{"formula": "InAlS3", "sg": "R3m", "xc": "rev-vdW-DF2", "minimum optical phonon frequency ω_min at the Γ point (imaginary modes negative) [cm^-1]": 50.90}
{"formula": "Nb₃Te₄", "sg": "P6₃/m", "xc": "r2SCAN meta-GGA", "formation energy [eV/atom]": -0.56}
{"formula": "Ti₂IrGa", "sg": "F-43m", "xc": "r2SCAN meta-GGA", "NN Ti–Ga separation [angstrom]": 2.69, "NN Ti–Ir separation [angstrom]": 2.69, "NN Ti–Ti separation [angstrom]": 2.69}
{"formula": "CaEu₂Ag₃Pb₃", "sg": "P-6m2", "xc": "r2SCAN meta-GGA", "occupation n_5d per Eu atom": 1.6, "Eu 5d-band center vs. E_F (occupied states) [eV]": -2.60, "occupation n_4f per Eu atom": 6.9, "Eu 4f-band center vs. E_F (occupied states) [eV]": -0.25, "occupation n_4d per Ag atom": 9.8, "Ag 4d-band center vs. E_F (occupied states) [eV]": -4.78}
{"formula": "Ba₂Pt₃CuSn₄", "sg": "P-4m2", "xc": "AM05", "density of states within about 0.2 eV of the Fermi energy [states/eV per atom]": 0.504}
{"formula": "Cu₂CdSnTe₃S", "sg": "Cm", "case": "copper vacancy defect (v(Cu)), in the growth that favours it most", "xc": "r2SCAN+rVV10 with HSE06 band edges", "formation energy in the 0 charge state with the Fermi level at the valence band maximum [eV]": 0.57, "formation energy in the -1 charge state with the Fermi level at the valence band maximum [eV]": 0.60}
{"formula": "(11-20) BaCaAs₂ surface", "sg": "P-6m2", "case": "14.2 Å film", "xc": "PET-OMAD-S (machine-learned potential)", "surface formation energy [J m⁻²]": 0.70}
{"formula": "HfZrSnSe6", "sg": "R3", "case": "sheet, 2 layers", "xc": "HSE06+D3", "computed direct band gap [eV]": 1.333}
{"formula": "PtSi on BeTe(001)", "xc": "r2SCAN with HSE06 band edges", "remark": "this method failed a lab check: a barrier's change between two contacts on one III–V crystal; this method failed a lab check: a barrier's change between two nitrides or other such compounds on Si or Ge", "barrier height Φ_Bn [eV]": 2.01, "barrier height Φ_Bp [eV]": 0.40}
{"formula": "copper(II) hydrogen phosphate (CuHPO₄)", "sg": "R-3", "case": "(02-21) surface plane, outermost layer O (out of CuO), subsurface H, 3 O, P, Cu (out of CuO), O, O, HPO, CuO, Cu, HPO, O, 2 O, 2 O, O, HPO, Cu, CuO, HPO, O, O and CuO, from the bulk band edges", "xc": "r2SCAN meta-GGA", "surface EA [eV]": 5.84}
{"formula": "CsMgBeI₅", "sg": "P1", "xc": "r2SCAN meta-GGA", "remark": "doubtful", "harmonic average of the effective mass of holes over crystal directions [m_0]": 2.502}
{"formula": "Ag2ScInS4", "sg": "I-4", "xc": "r2SCAN meta-GGA", "remark": "signs depend on the cell's orientation", "electronic contribution to the electro-optic coefficient r63 [pm/V]": -3.06, "electronic contribution to the electro-optic coefficient r41 [pm/V]": -3.08, "electronic contribution to the electro-optic coefficient r13 [pm/V]": 0.06, "electronic contribution to the electro-optic coefficient r51 [pm/V]": 0.06}
{"formula": "Ca₃CuGa₃Sn₂", "sg": "P-62m", "xc": "r2SCAN meta-GGA", "Cu NQCC (absolute value) [MHz]": 0.316, "max. NQR freq. (Cu) [MHz]": 0.158, "electric field gradient V_zz at Ga [×10²¹ V/m²]": -4.20, "asymmetry parameter of the electric field gradient at Ga": 0.33, "Ga NQCC (absolute value) [MHz]": 17.3, "max. NQR freq. (Ga) [MHz]": 8.83}
{"formula": "Sc₄MgRu₃", "sg": "P4/mmm", "xc": "r2SCAN meta-GGA", "Drude plasma energy ħΩ_p [eV]": 5.12, "Fermi velocity v_F (rms) [×10⁵ m/s]": 5.27, "λ × ρ_0 [×10⁻¹⁶ Ω m²]": 10.6, "ω_p,min [eV]": 4.81, "largest intraband plasma frequency [eV]": 5.70, "resistivity scaling figure of merit ρλ for the best axis [×10⁻¹⁶ Ω m²]": 8.97}
{"formula": "manganese aluminum germanide (MnAlGe)", "sg": "I4mm", "xc": "r2SCAN meta-GGA", "computed E_g [eV]": 0.70, "observed": "MnAlGe (P4/nmm): band gap = 0 eV (metallic, no gap)"}
{"formula": "PtTe", "case": "film, in (101) orientation,, about 14 Å thick, with Se for the outermost Te", "xc": "vdW-DF-cx", "EA [eV]": 5.12}
{"formula": "(1 1 -2) Ti₃NbGaGe₇ surface", "sg": "C2", "xc": "r2SCAN meta-GGA", "surface formation energy [J m⁻²]": 1.42}
{"formula": "Dy₃(SeO₃)₄F", "sg": "P6₃mc", "xc": "r2SCAN meta-GGA", "remark": "4f levels left out", "E above hull [meV per atom]": 0.0, "density ρ [g/cm^3]": 5.36}
{"formula": "Ti₂Mo₃S₁₀", "sg": "Cm", "case": "2D sheet, 1 layer", "xc": "rVV10", "cleaving energy [J m⁻²]": 0.48}
{"formula": "SrYGa₃O₇", "sg": "Cmm2", "xc": "HSE06 hybrid DFT", "computed minimum direct band gap [eV]": 4.99, "computed band gap including spin-orbit coupling [eV]": 4.98}
{"formula": "graftonite-type manganous phosphate", "xc": "r2SCAN+U", "remark": "without LO-TO splitting", "maximum zone-center phonon frequency (no LO-TO splitting) [cm^-1]": 1118}
{"formula": "triclinic CaGe₂O₅", "case": "holes", "xc": "HSE06 + SOC", "Seebeck coefficient S at T = 300 K and doping concentration 1e+18 cm⁻³ [μV K⁻¹]": 713, "Seebeck coefficient S at T = 300 K and doping concentration 1e+19 cm⁻³ [μV K⁻¹]": 514, "Seebeck coefficient S at T = 300 K and doping concentration 1e+20 cm⁻³ [μV K⁻¹]": 318, "Seebeck coefficient S at T = 300 K and doping concentration 1e+21 cm⁻³ [μV K⁻¹]": 136}
{"formula": "Ba₀.₆Hf₀.₄O₁.₄ in contact with GaN", "xc": "r2SCAN with hybrid band edges", "remark": "a learned potential made the glass; this method failed a lab check: barrier for electrons", "CBO (Ba₀.₆Hf₀.₄O₁.₄ relative to GaN) [eV]": 1.681}
{"formula": "SrLa2Ag6", "sg": "P6/mmm", "xc": "r2SCAN meta-GGA", "mean Bader atomic volume of strontium [Å3]": 19.8, "mean Bader atomic volume of lanthanum [Å3]": 24.1, "mean Bader atomic volume of silver [Å3]": 26.6}
{"formula": "FeNi₂Ir", "sg": "P4/mmm", "xc": "r2SCAN meta-GGA", "density of states at the Fermi level with spin-orbit coupling [per eV per atom]": 0.59, "binding energy per atom relative to free atoms (SOC included) [eV/atom]": 5.15}
{"formula": "In3SBr7", "sg": "P3m1", "xc": "r2SCAN+rVV10", "E above hull [meV per atom]": 12, "cohesive energy E_c [eV/atom]": 2.90, "density ρ [g/cm^3]": 4.86}
{"formula": "W3MoS8", "sg": "P-6m2", "case": "electrons", "xc": "HSE06 + SOC", "Seebeck coefficient S at T = 300 K and doping concentration 1e+18 cm⁻³ [μV K⁻¹]": -471, "Seebeck coefficient S at T = 300 K and doping concentration 1e+19 cm⁻³ [μV K⁻¹]": -275, "Seebeck coefficient S at T = 300 K and doping concentration 1e+20 cm⁻³ [μV K⁻¹]": -102, "Seebeck coefficient S at T = 300 K and doping concentration 1e+21 cm⁻³ [μV K⁻¹]": -51}
{"formula": "ZrNbVN₃", "sg": "P6₃22", "xc": "HSE06 hybrid DFT", "net magnetization [Bohr magnetons per atom]": 0.15}
{"formula": "CoPdS2", "sg": "C2", "xc": "r2SCAN meta-GGA", "formation energy [eV/atom]": -0.43}
{"formula": "C₁₉H₁₆O₃", "sg": "P-1", "xc": "r2SCAN+rVV10 shifted to the HSE06 gap", "computed absorption onset energy minus bandgap [eV]": 0.05, "photon energy hν at the 10 per micron onset of direct absorption [eV]": 2.65, "α at 589 nm (direct transitions only) [per μm]": 0.00, "η_max of an ideal 0.5 μm thick solar cell (direct transitions only) [%]": 14.4}
{"formula": "Y₂Ni₄CuAs₃", "sg": "P-4m2", "xc": "r2SCAN meta-GGA", "Y-4d N(E_F) per eV per Y atom": 0.56, "Ni-3d N(E_F) per eV per Ni atom": 0.56, "Cu-3d N(E_F) per eV per Cu atom": 0.13, "As-4s N(E_F) per eV per As atom": 0.020, "As-4p N(E_F) per eV per As atom": 0.27}
{"formula": "Ba2P", "sg": "P63/mmc", "xc": "r2SCAN+rVV10", "formation energy [eV/atom]": -0.92}